Simulation summary

[LDA] WMo₂Pt (P4/mmm): bulk modulus = 314 GPa
[r²SCAN+U] CoF₄ (P2₁/c): bulk modulus = 20 GPa
[HSE06] Ta₂Ti₂CN (P3̄m1): bulk modulus = 244 GPa
[r²SCAN+U] Ca₂CrNbO₆ (P2₁/c): bulk modulus = 182 GPa
[r²SCAN] BaSr₂MgSi₂O₈ (P3̄m1): bulk modulus = 110 GPa
[r²SCAN] Cu2CdSiS4 (I-42m): bulk modulus = 82 GPa
[PBEsol] FrZnAs (P-6m2): bulk modulus = 33 GPa
[r²SCAN] Sc₄SbS₂ (Cmcm): bulk modulus = 91 GPa
[r²SCAN] La₆Pd₁₃Cd₄ (Im3̄m): bulk modulus = 98 GPa
[HSE06+D3(BJ)] AsPO₂F₆ (P1̄): bulk modulus = 11 GPa
[PBEsol] Rb₂CaMgBi₂ (P4̄m2): bulk modulus = 19 GPa
[rev-vdW-DF2] SrSn₂N₂ (R3̄m): bulk modulus = 42 GPa
[r²SCAN] Y₂Os₃Si (P6₃/mmc): bulk modulus = 187 GPa
[r²SCAN] V₃Ni₂Rh₃ (Immm): bulk modulus = 232 GPa
[r²SCAN] PdPt₂ (I4/mmm): bulk modulus = 233 GPa
[r²SCAN+rVV10] KNa₂YBr₆ (R3): bulk modulus = 19 GPa
[r²SCAN] Sc₂Sb (P4/nmm): bulk modulus = 77 GPa
[r²SCAN] Ca₃FeRhO₆ (R3̄c): bulk modulus = 136 GPa
[r²SCAN] Ba₅Zn₄Ga (P4/mmm): bulk modulus = 24 GPa
[r²SCAN+U] Fe₄O₅ (Cmcm): bulk modulus = 189 GPa [measured: bulk modulus = 190 GPa (single-crystal and powder X-ray diffraction in neon)]
[r²SCAN] BaMnRhO₆ (P312): bulk modulus = 102 GPa
[r²SCAN] Sr₂MgAg₃Sn₄ (P4̄m2): bulk modulus = 53 GPa
[r²SCAN+rVV10] InSbTe₃ (R3m): bulk modulus = 30 GPa
[r²SCAN+rVV10] BaGdAuSe₃ (Cmcm): bulk modulus = 52 GPa
[r²SCAN+rVV10] Na₃BiSe₃ (P2₁3): bulk modulus = 25 GPa
[MACE-MPA-0 (machine-learned potential)] NaSnP (R3m): bulk modulus = 33 GPa
[r²SCAN+rVV10] KLi2(OH)3 (P21/m): bulk modulus = 39 GPa
[r²SCAN] Ca₂ZnHfS₅ (Cmc2₁): bulk modulus = 46 GPa
[r²SCAN] Mn₃Ni₃Sn₂ (R3m): bulk modulus = 127 GPa
[r²SCAN] Sr₃PbHf₄Ge₄O₂₀ (P2): bulk modulus = 112 GPa
[r²SCAN] Lu₂Ge₂O₇ (P4₁2₁2): bulk modulus = 157 GPa
[r²SCAN] CaRu₆As₄ (P6̄m2): bulk modulus = 205 GPa